DFT results

crystal  symmetry  system  theory  remark  result  experimental value
NiLa3Ge2  Pnma  -  DFT (r2SCAN)  metallic, and in good metals electrons carry most of the heat  ratio of bulk to shear moduli (K/G) 1.91; compressional wave velocity 3.81 km/s; shear wave velocity 2.12 km/s; average sound velocity 2.36 km/s; ΘD 236 K; lower limit of lattice thermal conductivity 0.51 W/mK  -
Ga3PAs2  C222  -  r²SCAN+D3(BJ)-ATM  -  calculated largest energy gap near the Fermi level 1.470 eV; calculated HOMO-LUMO gap 1.470 eV  -
LaPd4Sb2  P42/mnm  (221) surface  DFT (r2SCAN)  -  specific surface energy 1.01 J/m²  -
GaAlP2O8  C2  -  hybrid DFT (HSE06)  -  calculated band gap Eg 6.98 eV  -
sodium orthoplumbate  Cmcm  -  hybrid DFT (HSE06)  -  calculated min. direct gap 2.88 eV  -
hafnon (hafnium orthosilicate)  -  pair made of a titanium-for-hafnium substitution and an oxygen vacancy defect  hybrid DFT (HSE06)  some electrons of Ti_Hf–v_O(-3) may be the host's own; shallow levels aren't counted  lowest stable charge state -3 e  -
Sr2Pd6P3  P-62m  -  DFT (r2SCAN)  -  bulk resistivity times mean free path along the axis where the product is largest 41.3 ×10⁻¹⁶ Ω m²  -
BTO  P2_1/m  -  DFT (r2SCAN)  without LO-TO splitting  ω_max(Γ) 811 cm⁻¹  BaTiO3 (P4mm): highest zone-centre phonon 519 cm⁻¹ (polycrystal, Raman)
La2Ni3CuSn4  P-4m2  -  DFT (r2SCAN)  -  CIELAB lightness L* 72; CIE a* -1; yellowness (b*) 4; CIE 1976 a,b chroma 4  -
C10H21Br2N3  P2_1  -  r²SCAN+rVV10  -  shear modulus G 4.3 GPa; modulus of elasticity 11.5 GPa; Poisson's coefficient ν 0.33; mass per unit volume 1.64 g/cm³; B 11.0 GPa; elastic anisotropy (universal index) 0.67  -
C15 Ir2Y  -  -  DFT (LDA)  -  volume per atom 17.2 Å3/atom  volume 17.75 Å³/atom (diffraction)
Co3OF5  Amm2  -  r²SCAN+U  -  electric field gradient Vzz at O -3.95 ×10²¹ V/m²; electric field gradient asymmetry η at the oxygen nucleus 0.45; O quadrupolar coupling magnitude 2.44 MHz; highest NQR transition frequency for O 0.707 MHz  -
cesium iodide  Fm-3m  -  r²SCAN+rVV10  -  volume per atom 56.5 Å3/atom  CsI (Pm-3m): volume 47.62 Å³/atom (diffraction)
K2TcBr2F4  C2/m  -  DFT (r2SCAN)  -  density of states effective mass for electrons 11 m_0; conduction band effective density of states Nc at 300 K 9.2e+20 cm⁻³; gap to the next-higher conduction band in the same spin channel 0.00 eV; mh 15 m_0; mdh* 14 m_0; Nv at 300 K 1.4e+21 cm⁻³  -
bismuth phosphide  P2_1/m  at 0.5 GPa  DFT-PBEsol  -  volume per atom 24.1 Å3/atom  -
MgMn2O9P2  Pnma  -  r²SCAN+U  -  me* along b 0.56 m_0; electron effective mass me* along the c direction 2.6 m_0  -
Ce2Li2Ge3  Cmcm  -  DFT (r2SCAN)  -  maximum sphere-projected spin moment 0.99 μ_B  -
Nb3W5  Im-3m  -  DFT (r2SCAN)  -  niobium 4d occupation number per atom 4.3; occupied Nb 4d band center relative to the Fermi level -2.30 eV; tungsten 5d occupation number per atom 4.9; occupied W 5d band center relative to the Fermi level -2.29 eV  -
Al12Bi2Ba6O27  R3  -  r²SCAN with spin–orbit coupling  -  valence-band spin splitting 0.00 meV; conduction band spin-splitting energy 36 meV; conduction band spin splitting parameter αc 0.19 eV Å  -
MgSn2Pb3S6  C2/m  -  DFT-PBEsol  without LO-TO splitting  ω_max(Γ) 253 cm⁻¹  -
C4H12Cl4N2Pt  Cmce  -  r²SCAN+rVV10  -  electric field gradient Vzz at Cl 19.7 ×10²¹ V/m²; electric field gradient asymmetry η at the chlorine nucleus 0.11; Cl quadrupolar coupling magnitude 38.9 MHz; highest NQR transition frequency for Cl 19.5 MHz  -
Cs3Rb3NiF8  R-3m  -  r²SCAN+U  -  electric field gradient Vzz at Cs 16.0 ×10²¹ V/m²; electric field gradient asymmetry η at the cesium nucleus 0.93; Cs quadrupolar coupling magnitude 1.33 MHz; highest NQR transition frequency for Cs 0.258 MHz; electric field gradient Vzz at Rb 9.09 ×10²¹ V/m²; electric field gradient asymmetry η at the rubidium nucleus 0.47  -
ML α-In2Se3 (octahedral In down) supported on Cr(100)  -  -  r²SCAN+rVV10  the sheet didn't stay whole  ideal work of separation (unrelaxed) 6.13 J/m²; interlayer distance 1.51 Å; contact work function 4.17 eV; change in vacuum level upon adsorption of the 2D material 0.259 eV  -
Hf2N2S  P-3m1  valence-band holes  HSE06 with spin–orbit coupling  -  Seebeck coefficient at 600 K and a carrier concentration of 1e+18 cm⁻³ 487 μV/K; Seebeck coefficient at 600 K and a carrier concentration of 1e+19 cm⁻³ 292 μV/K; Seebeck coefficient at 600 K and a carrier concentration of 1e+20 cm⁻³ 126 μV/K  -
MoMn2NaF8  Cmmm  -  r²SCAN+U  -  local magnetic moment on Mn 4.23 μ_B; local magnetic moment on Mo -1.74 μ_B  -
C12H15N3O7S  P2_1  -  r²SCAN+rVV10  -  electric field gradient Vzz at S 2.03 ×10²¹ V/m²; electric field gradient asymmetry η at the sulfur nucleus 0.96; S quadrupolar coupling magnitude 3.40 MHz; highest NQR transition frequency for S 1.94 MHz  -
TaSn2O6  Cmmm  -  r²SCAN+rVV10  -  calculated band gap Eg 0.00 eV  -
orthorhombic zinc germanium nitride  -  at 300 K  DFT (r2SCAN)  -  κ_lat 64 W/mK; isotopically pure lattice thermal conductivity 69 W/mK; lattice contribution to the thermal conductivity with 100 nm grains 16 W/mK; lattice contribution to the thermal diffusivity 25 mm²/s; isochoric volumetric heat capacity 2.59 MJ/(m³ K); heat-capacity-weighted mean anharmonic linewidth relative to frequency (%) 0.72  -
h-boron nitride  P6_3/mmc  pair made of a beryllium-for-boron substitution and a magnesium-for-boron substitution  hybrid DFT (HSE06)  Be_B–Mg_B(-2) has rearranged away from the named sites  binding energy (Fermi energy at mid-gap, energy released on pairing) 0.03 eV; binding energy (Fermi energy at the conduction band edge, energy released on pairing) 0.03 eV  -
ZnCu2GeTe3S  Cm  -  r²SCAN+rVV10  -  Fermi-level density of states 0.013 per eV per atom  -
GdYFe2O6  Pmc21  -  r²SCAN+U  -  distance to the convex hull 1 meV/atom; mass per unit volume 6.60 g/cm³  -
NaTlP2O6  C2/c  -  DFT (r2SCAN)  -  formation energy from the elements -2.14 eV atom⁻¹  -